When RbNdTe4 (P4/nbm, Z = 2, diffraction) is measured, the conventional cell volume is 433.2 Å³, or 36.10 Å³ per atom.
Researchers measured Mn2VGa (Fm-3m, Z = 4, polycrystal, powder XRD) and found that its conventional cell volume is 206.8 Å³, or 12.93 Å³ per atom.